Simulation summary

Zr3Ni4Ge2Si2 in Immm was studied in PET-OMat-S (machine-learned potential) (remark: without LO-TO splitting), where its highest optical phonon frequency at Γ equals 387 cm-1.

Within DFT-r2SCAN, MgNiIr2 in Cm is found to have an imaginary part of the dielectric constant due to interband transitions at 0.5 eV of 121, an imaginary part of the dielectric constant due to interband transitions at 0.75 eV of 78, an imaginary part of the dielectric constant due to interband transitions at 1 eV of 48, an imaginary part of the dielectric constant due to interband transitions at 1.25 eV of 36, an imaginary part of the dielectric constant due to interband transitions at 1.5 eV of 36 and an imaginary part of the dielectric constant due to interband transitions at 2 eV of 29.

Within DFT-r2SCAN, PtAuZn in P2/m is found to have an unscreened Drude plasma frequency ħω_p of 6.68 eV, a smallest eigenvalue of the unscreened plasma frequency tensor of 5.79 eV, a plasmonic figure of merit −ε′/ε″ at 633 nm of 0.50, a solar absorptance at zero transmittance of 33 %, a visible light transmittance of a 10 nm film of 27 % and a spectral width of the indefinite-permittivity range of 0.00 eV.

monoclinic Lu2Si2O7 (110) grown on cubic Si (111) was studied in r2SCAN+rVV10, where its d_min (film–substrate) equals 1.79 angstrom.

Within DFT-PBEsol, ordered Mg0.5Zn0.5O in Cmmm (biaxial ε_∥ = +1%, (001) plane) is found to have a calculated lowest direct bandgap of 2.014 eV. Experiment gives Mg0.5Zn0.5O (alloy, P63mc) a band gap of 4.5 eV (film).

SrAu4Al2 in I4/mmm was studied in DFT-r2SCAN, where its EFG tensor eigenvalue V_zz for Sr equals 1.63 ×10²¹ V/m², its strontium electric field gradient (EFG) asymmetry parameter equals 0.00, its magnitude of the Sr quadrupole coupling constant equals 12.0 MHz, its highest ν_NQR(Sr) equals 2.00 MHz, its EFG tensor eigenvalue V_zz for Al equals -0.42 ×10²¹ V/m² and its aluminum electric field gradient (EFG) asymmetry parameter equals 0.00.

Within r2SCAN+rVV10, ReTe2Cl4 in I-4 is found to have a mass density of 4.88 g/cm³, an energy relative to competing phases of 5 meV per atom and an energy of cohesion of 3.23 eV per atom.

SrHAt in P4/nmm was studied in r2SCAN+rVV10, where its electron effective mass m* equals 0.43 mₑ.

Within SevenNet-0 (machine-learned potential), FeAlGe in I4mm is found to have a K_0 of 156 GPa.

A Be-on-Zn antisite defect in ZnBe2Se3 in Cc (at the chemical potential limit most favorable to the defect) was studied in r2SCAN with HSE06 band edges, where its E_f(q = 0, E_F = E_VBM) equals 0.04 eV and its E_f(q = -2, E_F = E_VBM) equals 7.45 eV.

Within r2SCAN+rVV10, Ba3BiP in Pnma is found to have a C11 of 51.7 GPa, a C12 of 19.1 GPa, a C13 of 24.4 GPa, a C22 of 43.9 GPa, a C23 of 21.4 GPa and a C33 of 35.1 GPa.

Within DFT-r2SCAN, FeNi2Al3 in P4/mmm is found to have an occupation n_3d per Fe atom of 7.1, a band center ε_3d − E_F of occupied Fe states of -1.56 eV, an occupation n_3d per Ni atom of 9.0, a band center ε_3d − E_F of occupied Ni states of -2.43 eV, an occupation n_3p per Al atom of 2.4 and a band center ε_3p − E_F of occupied Al states of -4.35 eV.

Within DFT-r2SCAN, Zr2Ru5SiB2 in P4/mbm is found to have a mass density of 9.38 g/cm³, an energy relative to competing phases of -108 meV per atom, an energy of cohesion of 6.76 eV per atom and a density of states at the Fermi level of 0.35 per eV per atom.

CoMnP2O7 in P1 was studied in r2SCAN+U and HSE06 (remark: signs depend on the cell's orientation), where its piezoelectric strain coefficient d21 equals -0.8 pC/N, its piezoelectric strain coefficient d22 equals 2.9 pC/N, its piezoelectric strain coefficient d23 equals -3.6 pC/N, its piezoelectric strain coefficient d24 equals 1.2 pC/N, its piezoelectric strain coefficient d25 equals 2.7 pC/N and its piezoelectric strain coefficient d26 equals 0.6 pC/N.

Within PBEsol+DMFT at 600 K with U = 4 eV and no U on the anions, paramagnetic, at long wavelengths, spinel CoFe2O4 in Fd-3m (u: 4.0, double counting: following, bands: pbesol, kelvin: 600, wavelength: 633) is found to have a long-wavelength refractive index from DMFT of 2.246. In experiments on CoFe2O4 (Fd-3m), the refractive index is 2.48 (at 589 nm).

Within r2SCAN+rVV10 shifted to the HSE06 gap, InCl5 in P2/m is found to have an optical absorption edge at 1 μm⁻¹ (direct transitions only) of 3.25 eV, a calculated offset of the absorption onset above the band gap of 0.09 eV, an optical absorption edge at 10 μm⁻¹ (direct transitions only) of 5.04 eV, an α_dir(589 nm) of 0.00 per μm and a maximum theoretical PV efficiency for a 0.5-micrometer-thick absorber (direct absorption only) of 2.2 %.

Lu2Ni2Al in Immm was studied in DFT-r2SCAN, where its C44 equals 28.2 GPa, its C55 equals 42.9 GPa and its C66 equals 69.4 GPa.

Within DFT-r2SCAN, InGa4Sn2 in C2/c is found to have a d_NN(Ga–Ga) of 2.50 angstrom, a Ga–Sn nearest-neighbor distance of 2.72 angstrom and an In–Ga nearest-neighbor distance of 2.76 angstrom.

Y2RhPd in I4/mmm was studied in DFT-r2SCAN, where its mass density equals 7.784 g/cm³, its average distance from each atom to its closest neighbor equals 2.993 angstrom and its average distance between Y and its 8 nearest neighbours equals 2.993 angstrom.

Ba2SrCa7Cd2 in I4mm was studied in DFT-PBEsol, where its calculated band gap E_g equals 0.00 eV.

Ca2TiNbO6 in P2_1/m was studied in DFT-r2SCAN, where its atomic volume equals 11.7 Å3/atom.

A missing Sc atom in bixbyite scandium sesquioxide was studied in DFT-HSE06, where its total magnetisation (charge state 0) equals 1 μB and its total magnetisation (charge state -3) equals 0 μB.

tin ditelluride in P6_3mc (-3% axial strain in the [0001] direction) was studied in r2SCAN+D3(BJ), where its energy difference ΔE with respect to the unstrained lattice equals 2.055 meV per atom and its uniaxial stress σ (positive in tension) equals -0.651 GPa.

Within DFT-r2SCAN, Sm3NiAlS7 in P63 is found to have an electron effective mass m* of 5.40 mₑ.